First-principles data

Bi$_2$CdTiO$_6$ (No. 146) was studied in DFT-HSE06, where its magnetic moment equals 0.00 μB per atom.
RuOsAu3Al3 (P4mm) was studied in DFT-PBEsol, where its magnetic moment equals 0.00 μB per atom.
Within DFT-r2SCAN, LiLaSiS4 (Ama2, No. 40) is found to have a magnetic moment of 0.00 μB per atom.
Experiment gives VBO3 (R-3c) a saturation moment per atom of 0.362 μB (single crystal, static magnetisation). Within DFT-r2SCAN, calcite-type VBO3 (R-3c) is found to have a magnetic moment of 0.40 μB per atom.
Within DFT-r2SCAN, β′-Ni$_2$TiAl is found to have a magnetic moment of 0.00 μB per atom.
Within DFT-PBE, TlErS$_2$ (No. 166) (remark: 4f moments left out) is found to have a magnetic moment of 0.00 μB per atom.
Within DFT-r2SCAN, LuGe (No. 63) is found to have a magnetic moment of 0.00 μB per atom.
Within r2SCAN+U+rVV10, VBr$_2$ (No. 164) is found to have a magnetic moment of 0.00 μB per atom.
Within HSEsol, chalcopyrite AgInS2 (I-42d) is found to have a magnetic moment of 0.00 μB per atom.
Within r2SCAN+rVV10, HfWI$_7$ (No. 8) is found to have a magnetic moment of 0.00 μB per atom.
Within DFT-r2SCAN, Cs$_2$SrHfO$_4$ (No. 7) is found to have a magnetic moment of 0.00 μB per atom.
PaPtGe (Pnma) was studied in DFT-r2SCAN, where its magnetic moment equals 0.00 μB per atom.